{"formula": "Sn2PtNiTi2", "sg": "Pm", "xc": "r²SCAN", "effective hole mass parallel to b [m₀]": 1.2, "hole mass along the a-axis [m₀]": 1.5, "effective mass of holes along c* [m₀]": 9.4}
{"formula": "ZnHg2MgTe4", "sg": "P-4m2", "case": "-1% uniaxial strain parallel to [001]", "xc": "GGA-PBEsol", "directionally averaged hole effective mass (harmonic mean) [m₀]": 0.090, "strain energy per atom [meV per atom]": 0.256, "uniaxial stress (tension positive) [GPa]": -0.249}
{"formula": "P63/mmc Os(0001) on Pm-3n Nb3Sn(111)", "xc": "r2SCAN+rVV10", "W_sep [J/m2]": 4.82, "closest atomic contact across the interface [angstrom]": 2.51, "contact potential difference Φ(film) − Φ(substrate) [eV]": 1.61}
{"formula": "AlRh4Ti2Y", "sg": "R-3m", "xc": "r²SCAN", "electric field gradient Vzz at Al [×10²¹ V/m²]": -1.29, "aluminum electric field gradient (EFG) asymmetry parameter": 0.00, "magnitude of CQ(Al) [MHz]": 4.58, "highest-frequency Al NQR line [MHz]": 1.37}
{"formula": "LaBi3Se6", "sg": "P21/m", "case": "N on Se's site, site 2e at 0.97 0.25 0.11, in the growth that favours it most", "xc": "r2SCAN+rVV10 with HSE06 band edges", "remark": "further charges may be stable", "E_form (EF at midgap) [eV]": 2.95}
{"formula": "CdHg2MgSe4", "sg": "I-42m", "case": "p-type carriers", "xc": "r2SCAN + SOC", "remark": "The undoped crystal's own electrons and holes change the coefficient by 10 μV/K or more up to 10¹⁸ per cm³ at 600 K and up to 10¹⁹ at 900 K, and the second set's often at heavier doping and lower temperature too. Those values, of which some even have their sign reversed, hang on the gap, and on giving electrons and holes the same relaxation time. r2SCAN usually makes a gap too narrow. HSE06 gives these bands a gap of 1.03 eV", "maximum power factor divided by relaxation time at 300 K with a Seebeck coefficient magnitude of at least 100 μV/K [×10¹⁰ W/(m K² s)]": 7.3}
{"formula": "Ga2AuAg2", "sg": "C2/c", "xc": "r²SCAN", "Drude plasma frequency [eV]": 5.62, "Fermi velocity vF (rms) [×10⁵ m/s]": 9.22, "ρ0 × λ [×10⁻¹⁶ Ω m²]": 15.2, "lowest Drude plasma frequency [eV]": 4.71, "Drude plasma energy (maximum over directions) [eV]": 6.68, "product of bulk resistivity and mean free path (ρ0λ) along the optimal axis [×10⁻¹⁶ Ω m²]": 11.3}
{"formula": "C12H12Cl2CuN4O10", "sg": "P-1", "xc": "r2SCAN+rVV10", "elastic stiffness constant C11 [GPa]": 17.4, "elastic stiffness constant C12 [GPa]": 12.2, "elastic stiffness constant C13 [GPa]": 14.1, "elastic stiffness constant C22 [GPa]": 33.1, "elastic stiffness constant C23 [GPa]": 20.3, "elastic stiffness constant C33 [GPa]": 34.7}
{"formula": "Rh3Cr2", "sg": "I4/mmm", "case": "reaction: uptake_O2", "xc": "the RPA on a reaction (on r2SCAN's orbitals, with some energies from r2SCAN)", "remark": "from its rivals", "exothermicity of O2 uptake (RPA) [eV per molecule]": 7.66}
{"formula": "GaTi5Sb2", "sg": "I4/mcm", "xc": "r²SCAN", "density of electronic states at εF [per eV per atom]": 0.65}
{"formula": "Si2ON2", "sg": "Cmc21", "case": "interstitial Cr", "xc": "HSE", "remark": "further charges may be stable", "charge-state transition level (2+/+) referenced to the VBM [eV]": 2.11, "charge-state transition level (2+/+) under the CBM [eV]": 4.47, "charge-state transition level (+/-) referenced to the VBM [eV]": 5.17, "charge-state transition level (+/-) under the CBM [eV]": 1.42, "charge-state transition level (-/2-) referenced to the VBM [eV]": 6.22, "charge-state transition level (-/2-) under the CBM [eV]": 0.36}
{"formula": "Ir2WNb", "sg": "Pmmm", "xc": "GGA-PBEsol", "bulk modulus B [GPa]": 320}
{"formula": "a-Se-Te-Ge (28 at.% Te and 27 at.% Ge, balance Se)", "xc": "r2SCAN+rVV10", "remark": "a learned potential made the glass; this method failed its lab check; its conductivities tend to be low", "vibrational thermal conductivity at 100 K in the Allen–Feldman model [W/mK]": 0.117, "vibrational thermal conductivity at 150 K in the Allen–Feldman model [W/mK]": 0.123, "vibrational thermal conductivity at 200 K in the Allen–Feldman model [W/mK]": 0.126, "vibrational thermal conductivity at 250 K in the Allen–Feldman model [W/mK]": 0.128, "vibrational thermal conductivity at 400 K in the Allen–Feldman model [W/mK]": 0.129, "vibrational thermal conductivity at 500 K in the Allen–Feldman model [W/mK]": 0.130}
{"formula": "ZnSr2P2", "sg": "Cmc2_1", "case": "Li atom occupying a Sr lattice site, 4a (0, 0.03, 0), allowed μi giving the lowest defect ΔHf", "xc": "r2SCAN+rVV10 with HSE06 band edges", "defect formation energy of the +1 charge state for EF at the valence band edge [eV]": 1.81, "defect formation energy of the 0 charge state for EF at the valence band edge [eV]": 1.38, "defect formation energy of the -1 charge state for EF at the valence band edge [eV]": 1.40}
{"formula": "Au17Ag9Ca", "sg": "Imm2", "xc": "r²SCAN", "crystallographic density Dx [g/cm³]": 15.13, "E_hull (compound itself excluded from the hull) [meV per atom]": 44, "E_coh [eV atom⁻¹]": 3.30, "D(EF) [per eV per atom]": 0.26}
{"formula": "GaInB2P3Sb", "sg": "Cm", "xc": "GGA-PBEsol", "minimum optical phonon frequency ω_min at the Γ point (imaginary modes negative) [cm^-1]": 47.44}
{"formula": "Cu3Na2RbAs2", "sg": "R-3m", "xc": "r²SCAN", "bulk modulus B [GPa]": 29}
{"formula": "InKSiSe2S", "sg": "C2/m", "xc": "r2SCAN+rVV10 shifted to the HSE06 gap", "RI at 589 nm (21° from the c axis)": 2.69, "refractive index for 589 nm light polarised at an angle of 55° to the a-axis": 2.82, "refractive index nb at 589 nm": 2.94}
{"formula": "FeCo2Si", "sg": "P4_2/mmc", "experiment": "FeCo2Si (Fm-3m): saturation moment per atom = 1.48 μB (1.8 K, SQUID magnetometry)", "xc": "optB88-vdW", "magnetization M [μB per atom]": 1.18}
{"formula": "yttrium oxytungstate (Y2WO6)", "sg": "I-42m", "xc": "r²SCAN", "bulk modulus B [GPa]": 133}
{"formula": "FeCa2Si2", "sg": "C2/m", "xc": "r²SCAN", "Ca 3d projected DOS at the Fermi level (states/eV per Ca atom)": 0.15, "Fe 3d projected DOS at the Fermi level (states/eV per Fe atom)": 0.43, "Si 3p projected DOS at the Fermi level (states/eV per Si atom)": 0.17}
{"formula": "Ga2IrHf2", "sg": "P4/mnc", "xc": "r²SCAN", "optical dielectric constant (real part, 633 nm)": 8.3, "imaginary permittivity ε″ at 633 nm": 23}
{"formula": "CoRu8", "sg": "I4/mmm", "xc": "GGA-PBEsol", "formation energy [eV atom⁻¹]": 0.52}
{"formula": "AsSe2", "sg": "C2", "case": "p-type carriers", "xc": "HSE06 + SOC", "largest ratio of power factor to scattering time at 300 K [×10¹⁰ W/(m K² s)]": 11, "largest ratio of power factor to scattering time at 600 K [×10¹⁰ W/(m K² s)]": 27, "largest ratio of power factor to scattering time at 900 K [×10¹⁰ W/(m K² s)]": 43}